Calculated properties

Task: estimate the r2SCAN result for Ta3Cr8Al (space group P3m1).
Answer: theoretical band gap 0.0 eV

Q: What does TPSS give for NbPd2Al (space group P63/mmc)?
A: The theoretical band gap is 0.0 eV.

Q: What does HSE06 give for LiTl2MoCl6 (space group R-3m)?
A: The theoretical band gap is 3.4 eV.

Q: What does evGW0@r2SCAN give for Cs2SnBrCl3I2 (space group Amm2)?
A: The theoretical band gap is 3.7 eV.

Task: estimate the r2SCAN+rVV10 result for Y6IrTe2 (space group P-62m).
Answer: theoretical band gap 0.0 eV

Task: estimate the r2SCAN+rVV10 result for KCu2OsBr8 (space group P-1).
Answer: theoretical band gap 0.3 eV

Task: estimate the SCAN+rVV10 result for BaNbNO2 (space group P4mm).
Answer: theoretical band gap 1.6 eV
Measurements on BaNbNO2 (Pm-3m) find a band gap of 2.0 eV (powder, diffuse reflectance).

Q: What does r2SCAN give for GaNbO4 (space group C2/m) (+0.75% biaxial strain in the (001) plane)?
A: The theoretical band gap is 4.0 eV.

Task: estimate the HSE06 result for AgAu2TaTe4 (space group P-42c).
Answer: theoretical band gap 1.7 eV

Q: What does HSE12 give for CuMnAs (space group P4/nmm) (-3% biaxial strain in the (001) plane) (remark: not the ground state; doubtful: it relaxed to a cell whose proportions differ from the given one's by over 8%)?
A: The theoretical band gap is 0.0 eV.

Task: estimate the HSE06 result for ordered Ga0.2Al0.8N (space group I-4).
Answer: theoretical band gap 4.6 eV

Q: What does HSE06 give for Pt10GaPb (space group Pmmm)?
A: The theoretical band gap is 0.0 eV.